SrRuZn3 (C2/m)
functional: r²SCAN
modulus of the ruthenium nuclear quadrupole coupling e²Qq/h: 42.4 MHz
highest-frequency Ru NQR line: 11.6 MHz

Ni2Si (#189)
functional: SevenNet-0 (machine-learned potential)
remark: doubtful: it relaxed to a cell whose proportions differ from the given one's by over 8%
V/N: 11 A^3/atom
measured: Ni2Si (P63/mmc): volume 10.51 Å³/atom (diffraction)

pyrite-type GeN2 (#205)
functional: DD-RSH-CAM with spin-orbit coupling
calculated DD-RSH-CAM minimum direct gap minus fundamental gap: 0.52 eV

ScInGe (Cmcm)
functional: r²SCAN
absorption cross section per particle volume (C_abs/V) for a small sphere immersed in water, 400 to 700 nm: 12 μm²/μm³
absorption cross section per particle volume (C_abs/V) for a small sphere immersed in water, 700 to 1350 nm: 4.0 μm²/μm³

Fr2MgFe(CN)6 (#225)
functional: r²SCAN
Fr-site V_zz: 0.00 ×10²¹ V/m²
Mg-site V_zz: 0.00 ×10²¹ V/m²
Fe-site V_zz: 0.00 ×10²¹ V/m²
C-site V_zz: -6.28 ×10²¹ V/m²
(V_xx − V_yy)/V_zz at the C site: 0.00
N-site V_zz: -6.07 ×10²¹ V/m²

Sc6WO12 (#148), on the lattice of Ti6WO12
functional: MACE-MPA-0 (machine-learned potential)
minimum optical phonon frequency ω_min at the Γ point (imaginary modes negative): 150.5 1/cm

HfTe2S6 (C2/m)
functional: r2SCAN+rVV10
E_f: -0.5 eV/atom

LaSi on Si(110)
functional: r2SCAN with HSE06 band edges
remark: this method failed its lab check
Schottky barrier height for electrons: 0.51 eV
Schottky barrier height for holes: 0.61 eV

UNI (P4/nmm)
functional: r2SCAN+rVV10
single-layer total magnetization: 2 μB per formula unit
monolayer thickness excluding van der Waals radii: 6.25 Å
strain ε of the layer when freed from the bulk: 0.0 %
bulk interlayer spacing: 9.42 Å
shortest interlayer contact distance d_min: 4.22 Å

NaZnAsO4 (#82), +2% uniaxial strain along [100]
functional: LDA
V/N: 13 A^3/atom

SmFe2Ge2 (#139), (103) face
functional: r²SCAN
surface energy per unit area: 1.2 J/m^2

K2OsCOBr5 (#62)
functional: r2SCAN+rVV10
compression modulus: 17 GPa

W2RhIr5 (#38)
functional: r²SCAN
compression modulus: 371 GPa

LiBaBS3 (#14), n-type carriers
functional: r2SCAN + spin-orbit coupling
thermopower S with 1e+18 carriers/cm³ at 300 K: -465 μV/K
thermopower S with 1e+19 carriers/cm³ at 300 K: -271 μV/K
thermopower S with 1e+20 carriers/cm³ at 300 K: -104 μV/K
thermopower S with 1e+21 carriers/cm³ at 300 K: -31 μV/K

Rb3CuMn2Br9 (P-3m1)
functional: r2SCAN+U+rVV10
distance between the nearest copper and bromine atoms: 2.58 Å
distance between the nearest manganese and bromine atoms: 2.62 Å
distance between the nearest rubidium and bromine atoms: 3.69 Å

Ba4PtO6 (R-3c), at 300 K
functional: r²SCAN
κ_lat (a axis): 2.6 W m⁻¹ K⁻¹
lattice thermal conductivity along the b axis: 2.6 W m⁻¹ K⁻¹
κ_L along c: 3.1 W m⁻¹ K⁻¹

CaAl2S4 (Fddd), at 300 K
functional: r²SCAN
lattice contribution to the thermal conductivity along a within one grain of size 100 nm: 2.6 W m⁻¹ K⁻¹
κ_L ∥ b (within one 100 nm grain): 1.9 W m⁻¹ K⁻¹
single-grain lattice thermal conductivity κ_l (c axis, 100 nm grain): 1.1 W m⁻¹ K⁻¹

DyIr3B2 (#191)
functional: r²SCAN
N(E_F): 0.28 per eV per atom

RuAl(110) [Pm-3m] grown on Pr2O3(0001) [P-3m1]
functional: r2SCAN+rVV10
remark: this method failed a lab check: work of separation
work of interfacial separation: 1.46 J/m^2

tetragonal CsAuBr3 perovskite (I4/mmm)
functional: optB88-vdW
calculated min. direct gap: 0.35 eV
measured: band gap 1.6 eV

Y2Mo3Si4 (#14), neutral v_{Y} defect, Y-rich
functional: r²SCAN
E_form: 3.4 eV

BaZnSn2 (Cmcm)
functional: r2SCAN+SOC
mean density of states in a window of roughly ±0.2 eV centred on E_F: 0.274 states/eV per atom

Ba4Mn3AmO12 (#166)
functional: r2SCAN+U
m_e*: 28.00 m_e

Hf2ZrN4 (#62)
functional: HSE06
calculated min. direct gap: 2.00 eV